| crystal | symmetry | case | lab value | method | remark | result |
|---|---|---|---|---|---|---|
| KBa5(BO3)3Te | I4/mcm, No. 140 | - | - | hybrid DFT (HSE06) | - | computed band gap including spin-orbit coupling 2.22 eV; energy relative to competing phases 34 meV per atom |
| VWPt2 | Cmmm, No. 65 | - | - | DFT (r2SCAN) | - | computed band gap including spin-orbit coupling 0.00 eV |
| Sr1.5Ca1.5SiO | Pnma | random alloy | - | hybrid DFT (HSE06) | - | computed band gap including spin-orbit coupling 0.61 eV; computed band-gap bowing 0.10 eV |
| ScPtAs | F-43m, No. 216 | - | - | hybrid DFT (HSE06) | - | computed band gap including spin-orbit coupling 0.00 eV |
| V2CuSn | P4/mmm, No. 123 | - | - | DFT (r2SCAN) | - | computed band gap including spin-orbit coupling 0.00 eV |
| PtTe2 | P63mc | - | PtTe2 (1T monolayer, P-3m1): band gap = 0.51 eV (monolayer, film, scanning tunneling spectroscopy) | hybrid DFT (HSE06) | - | computed band gap including spin-orbit coupling 0.00 eV |
| Zr5Mn4Au | P4/mmm, No. 123 | - | - | DFT (r2SCAN) | - | computed band gap including spin-orbit coupling 0.00 eV |
| ZnSnxSi1−xP2 (x = 0.875) | I-42d, No. 122 | statistically disordered mixed crystal | - | hybrid DFT (HSE06) | - | computed band gap including spin-orbit coupling 1.83 eV |
| Sc2MgHfP4 | P2/m, No. 10 | - | - | DFT (r2SCAN) | - | computed band gap including spin-orbit coupling 0.00 eV |
| Ca2RhPd3Sb4 | P-4m2, No. 115 | - | - | DFT (r2SCAN) | - | computed band gap including spin-orbit coupling 0.00 eV |
| Y6As3TeSe2 | C2/m | - | - | r2SCAN+rVV10 | - | computed band gap including spin-orbit coupling 0.00 eV |
| Sc6As2TeSe3 | C2/m, No. 12 | - | - | hybrid DFT (HSE06) | - | computed band gap including spin-orbit coupling 0.00 eV |
| Y3GeTe2 | C2/c, No. 15 | - | - | hybrid DFT (HSE06) | - | computed band gap including spin-orbit coupling 0.00 eV |
| MnRh8Pt2 | C2/m, No. 12 | - | - | DFT (r2SCAN) | - | computed band gap including spin-orbit coupling 0.00 eV |
| Pd6PtAu5 | Cmmm, No. 65 | - | - | DFT (r2SCAN) | - | computed band gap including spin-orbit coupling 0.00 eV |
| Ba2AuI | R3m, No. 160 | - | - | hybrid DFT (HSE06) | - | computed band gap including spin-orbit coupling 0.00 eV |
| B0.625Al0.375N | P63/mmc | random alloy | - | hybrid DFT (HSE06) | The cell didn't keep the structure that is given, since its atoms lie 0.38 Å (rms) from their sites, so its values are those of a distorted form | computed band gap including spin-orbit coupling 4.41 eV |
| Sc3Au2Al4 | C2/m, No. 12 | - | - | DFT (r2SCAN) | - | computed band gap including spin-orbit coupling 0.00 eV |
| Ag2Te3 | Fdd2, No. 43 | - | - | hybrid DFT (HSE06) | - | computed band gap including spin-orbit coupling 0.00 eV |
| Mg30MnSnO32 | P4/mmm, No. 123 | - | - | hybrid DFT (HSE06) | - | computed band gap including spin-orbit coupling 2.68 eV |
| Ta5Mn24 | I-43m, No. 217 | - | - | DFT (r2SCAN) | - | computed band gap including spin-orbit coupling 0.00 eV |
| Pd5Cu2Bi | I4/mmm, No. 139 | - | - | DFT (r2SCAN) | - | computed band gap including spin-orbit coupling 0.00 eV |
| Mn2Pd7Au2 | Imm2 | - | - | DFT (r2SCAN) | - | computed band gap including spin-orbit coupling 0.00 eV |
| CsTlPb2Sb2 | P-3m1, No. 164 | - | - | hybrid DFT (HSE06) | - | computed band gap including spin-orbit coupling 0.00 eV |